Calculated properties

crystal  symmetry  case  method  remark  result  experiment
farringtonite-type cobalt phosphate  -  -  r²SCAN+U  -  Curie–Weiss temperature -18 K  Curie-Weiss temperature -20 K (magnetic susceptibility)
Y$_{2}$FeIr$_{3}$P$_{4}$ (yttrium iron iridium phosphide)  #115  -  r²SCAN  -  Y 4d orbital occupancy per atom 2.2; E$_{F}$-referenced center of mass of the occupied Y 4d partial DOS -3.21 eV; Fe 3d orbital occupancy per atom 6.8; E$_{F}$-referenced center of mass of the occupied Fe 3d partial DOS -2.44 eV; Ir 5d orbital occupancy per atom 7.9; E$_{F}$-referenced center of mass of the occupied Ir 5d partial DOS -3.88 eV  -
Ba$_{2}$InSbSe$_{5}$  #36  indium-site magnesium, in the growth regime where the defect forms most readily  r²SCAN+rVV10 with HSE06 band edges  By its imaginary polar vibration the perfect crystal would distort at 0 K, and these numbers are for the undistorted form  E$_{f}$(q = +1, E$_{F}$ = E$_{VBM}$) 0.76 eV; E$_{f}$(q = 0, E$_{F}$ = E$_{VBM}$) 0.63 eV; E$_{f}$(q = -1, E$_{F}$ = E$_{VBM}$) 0.64 eV  -
Sc-Mg-Au compound ScMgAu  #62  -  r²SCAN  -  N(E$_{F}$) 0.48 per eV per atom  -
Mg5Zn12Al2  C2/m  -  r²SCAN  -  maximum ρλ over the transport axes 15.3 ×10⁻¹⁶ Ω m²  -
Sb$_{2}$(SO$_{4}$)$_{3}$ (antimony sulfate)  #14  native oxygen interstitial, in the growth regime where the defect forms most readily  r²SCAN with HSE06 band edges  -  E$_{f}$(q = +2, E$_{F}$ = E$_{VBM}$) 0.24 eV; E$_{f}$(q = +1, E$_{F}$ = E$_{VBM}$) 1.89 eV; E$_{f}$(q = 0, E$_{F}$ = E$_{VBM}$) 3.18 eV; E$_{f}$(q = -1, E$_{F}$ = E$_{VBM}$) 4.36 eV; E$_{f}$(q = -2, E$_{F}$ = E$_{VBM}$) 6.25 eV  -
Cs$_{3}$Y(PO$_{4}$)$_{2}$  #4  oxygen-site nitrogen, 2a position (0.48, 0.8, 0.21), optimal growth conditions for forming this defect  r²SCAN with HSE06 band edges  -  E$_{f}$(q = 0, E$_{F}$ = E$_{VBM}$) 2.00 eV; E$_{f}$(q = -1, E$_{F}$ = E$_{VBM}$) 4.91 eV  -
Hf$_{2}$Ti$_{3}$P$_{2}$ (hafnium titanium phosphide)  #12  -  r²SCAN  -  N(E$_{F}$) including spin-orbit coupling 0.66 per eV per atom; atomisation energy per atom including spin-orbit effects 5.67 eV/atom  -
AgMg2GaTe4  I-42m  -  r²SCAN+rVV10 and r²SCAN  -  main Raman peak position 139 cm-1; percent of the area under the Raman spectrum due to the strongest band 34; scattering efficiency per unit path length and solid angle of the strongest Raman peak 1800 ×10⁻⁹ per cm per sr; summed Raman efficiency ΣS_i (all peaks) 5300 ×10⁻⁹ per cm per sr; Tr(ε$_{∞}$)/3 6.75  -
NaS$_{2}$ (sodium tetrasulfide)  #122  -  HSE  -  electronic contribution to the dielectric constant 4.00; refr. index 2.00; birefringence δ 0.187; reflectance in the transparent region below the gap 0.111; electronic dipole polarizability 8.09 Å³ per formula unit  -
Ca$_{2}$GaN (calcium gallium nitride)  #11  -  r²SCAN  -  minimum Ca–N interatomic distance 2.39 Å; shortest Ga–Ga distance 2.51 Å  -
Mg14InBi  P-6m2  -  r²SCAN  -  calculated band gap with SOC 0.00 eV  -
Ca-Pd-In compound Ca$_{3}$Pd$_{2}$In$_{9}$  #71  -  r²SCAN  -  calcium 3d density of states at the Fermi energy per eV per calcium atom 0.26; palladium 4d density of states at the Fermi energy per eV per palladium atom 0.18; indium 5s density of states at the Fermi energy per eV per indium atom 0.030; indium 5p density of states at the Fermi energy per eV per indium atom 0.26  -
CdBe$_{4}$Te$_{5}$ (cadmium beryllium telluride)  #82  gap: HSE06, wavelength: 589, thickness: 500  r²SCAN with independent particles and HSE06's gap, at 589 nm  -  refractive index at 589 nm (for photon energies below the direct gap) 2.825; optical birefringence at λ = 589 nm (provided ħω is below the direct bandgap) 0.017  -
Cu$_{3}$SF  #1  -  r²SCAN+rVV10  -  magnetic moment per atom 0.01 Bohr magnetons per atom  -
Hf$_{3}$HgB$_{5}$ (hafnium mercury boride)  #164  -  r²SCAN  -  crystallographic density D$_{x}$ 12.40 g/cm³; formation energy ΔE$_{cp}$ relative to the most competing phases 3 meV per atom; cohesive energy (E$_{coh}$) 6.51 eV/atom; N(E$_{F}$) 0.10 per eV per atom  -
spessartine garnet Mn$_{3}$Al$_{2}$Si$_{3}$O$_{12}$  -  -  PBE+U  -  elastic constant C$_{33}$ 272 GPa; elastic constant C$_{44}$ 82.1 GPa; elastic constant C$_{66}$ 82.1 GPa  C44 95 GPa (295 K, Brillouin scattering)
D022-ordered CrNi$_{3}$  -  -  r²SCAN  -  cell volume per atom 10.9 Å³/atom  -
Ba$_{2}$CoPtN (barium cobalt platinum nitride)  #123  under 4 GPa  r²SCAN  -  cell volume per atom 21.8 Å³/atom  -
MgSn$_{3}$Br$_{8}$ (magnesium tin bromide)  #21  -  r²SCAN+rVV10  -  hole eff. mass (c direction) 0.14 m₀; hole eff. mass (a direction) 0.15 m₀; hole effective mass along b 7.2 m₀  -
BaSiN$_{2}$  #64  nitrogen-site sulfur, 8f (0, 0.1, 0.42), growth conditions giving the lowest defect formation energy  r²SCAN with HSE06 band edges  further charges may be stable  formation energy for E$_{F}$ in the middle of the band gap 3.23 eV  -
YBiO$_{3}$ (yttrium bismuth oxide)  #156  1/1 superlattice  LDA  -  calculated band gap E$_{g}$ 2.59 eV  YBiO3 (defective fluorite-type cubic, Fm-3m): smallest direct gap 3.6 eV (film, spectroscopic ellipsometry and optical transmission)
2H-SnS2  P-3m1  -  r²SCAN+rVV10  -  maximum phonon frequency 362 cm-1; highest long-wavelength LO phonon frequency ω$_{LO}$ 359 cm-1; DOS-weighted average phonon frequency ω$_{av}$ 213 cm-1; equivalent Debye temperature for the first phonon frequency moment 408 K; max. phononic bandgap width 12 cm-1; zero-point energy 39.6 meV per atom  -
Ba$_{2}$Cu$_{3}$AgAs$_{4}$ (barium copper silver arsenide)  #115  -  r²SCAN  -  N(E$_{F}$) 0.41 per eV per atom  -